compound  symmetry  case  method  remark  top zone-centre optical mode [cm^-1]  experiment
YLu2F3Br6  C2/m  +1% uniaxial strain parallel to [001]  rVV10  without LO-TO splitting  507  -
La2SiBr2  P-3m1  -  PET-OMAD-S+D3(BJ) (machine-learned potential)  without LO-TO splitting  262  -
HfV3C2N2  Pmmm  -  GGA-PBEsol  without LO-TO splitting  729  -
LiTiCu4  F-43m  using the LiZrCu4 cell parameters  r²SCAN  without LO-TO splitting  328  -
SrAl12O19  P63mc  -  r²SCAN  without LO-TO splitting  888  -
CsMg3ZnPAs2  Pmm2  -  PET-OMat-S+D3(BJ) (machine-learned potential)  without LO-TO splitting  330  -
SrZrTeO6  P312  -  r²SCAN  without LO-TO splitting  688  -
ordered In0.75Ga0.25  Pm-3m  using the Mg3Ga cell parameters  optPBE-vdW  without LO-TO splitting  168  -
MoPd4  I4/m  -  r²SCAN  without LO-TO splitting  214  -
Rb2TeS2  Cmc21  +1% isotropic strain within the (001) plane  GGA-PBEsol  without LO-TO splitting  316  -
AlB3PAs3  Pm  -  r²SCAN  without LO-TO splitting  678  -
Zn3SSeTe  Cm  under +3.38% shear between [001] and [010]  r²SCAN  without LO-TO splitting  300  -
MgCuAs  P4/nmm  -  r²SCAN  without LO-TO splitting  259  -
BaPd2Cd  Pmmn  -  GGA-PBEsol  without LO-TO splitting  205  -
BaCaCoO4  P21/m  -  r²SCAN+U  has imaginary modes; without LO-TO splitting  745  -
Li2ScMnSe4  P2/m  -  PET-OMat-S (machine-learned potential)  without LO-TO splitting  280  -
ordered CdSnSb1.5As0.5  C2  -  r²SCAN+rVV10  without LO-TO splitting  212  -
Zr3N2  R-3m  -2.4% uniaxial strain parallel to [1-100]  PET-MAD-S 1.6 (machine-learned potential)  without LO-TO splitting  482  -
InGaBAlP4  Pm  -  GFN1-xTB (tight binding)  without LO-TO splitting  531  -
NiRuF6  R-3  -  r²SCAN+U  without LO-TO splitting  626  -
Ca2GaMoO6  P21/c  -  r²SCAN+U  without LO-TO splitting  799  -
C16H20CoO10  P-1  -  r²SCAN+rVV10  without LO-TO splitting  3568  -
ordered BeCdSe0.5Te1.5  Amm2  -  PET-MAD-S 1.6 (machine-learned potential)  without LO-TO splitting  458  -
SrSn2S4  Pnma  -  r²SCAN+rVV10  has imaginary modes; without LO-TO splitting  366  -
rock-salt MgS  Fm-3m  -  r²SCAN  without LO-TO splitting  236  highest zone-centre phonon 240 cm⁻¹ (infrared spectroscopy)
kesterite Ag2ZnGeS4  -  -  GGA-PBEsol  without LO-TO splitting  363  -
21H-SiC  -  -1.5% isotropic strain within the (0001) plane  r²SCAN  without LO-TO splitting  989  unstrained SiC (3C (zinc blende), F-43m): highest zone-centre phonon 797.5 cm⁻¹ (292 K, FTIR reflectance)
SmSbO4  P21/c  -  r²SCAN  without LO-TO splitting  767  -
ordered Ca2SnTe3.5Se0.5  Pm  -  GGA-PBEsol  without LO-TO splitting  191  -
Bi2RuO5  P21/c  -  r²SCAN  has imaginary modes; without LO-TO splitting  662  -
ordered In0.5Al0.5P  P3m1  -  GFN1-xTB (tight binding)  without LO-TO splitting  372  -
Ag3SbO4  P-43n  +1% uniaxial strain parallel to [110]  r²SCAN  without LO-TO splitting  678  -